DFT results

compound & space group & system & theory & mean atomic volume [Å³/atom] & lab value \\
\hline
Sc2TiGeC & P4/mmm & - & r2SCAN meta-GGA & 16.3 & - \\
Ge2SeS & P3m1 & - & rev-vdW-DF2 & 24.8 & - \\
hexagonal CsPrS$_2$ & #194 & - & HSEsol & 30.7 & - \\
orthorhombic Ba$_2$MnSe$_4$ & #62 & - & r²SCAN+rVV10 & 28.8 & - \\
Li5MnOF5 & P-6m2 & - & r²SCAN+U & 10.3 & - \\
triclinic Ti$_2$ON$_2$ & #1 & - & r2SCAN meta-GGA & 10.5 & - \\
InGa2P3 & C2/m & - & PET-OMAD-S (machine-learned potential) & 21.8 & - \\
L12 CoPt$_3$ & - & (110) biaxial strain, ε = +1% & MEAM (force field) & 14.5 & unstrained CoPt3 (Pm-3m): volume 14.06 Å³/atom (diffraction) \\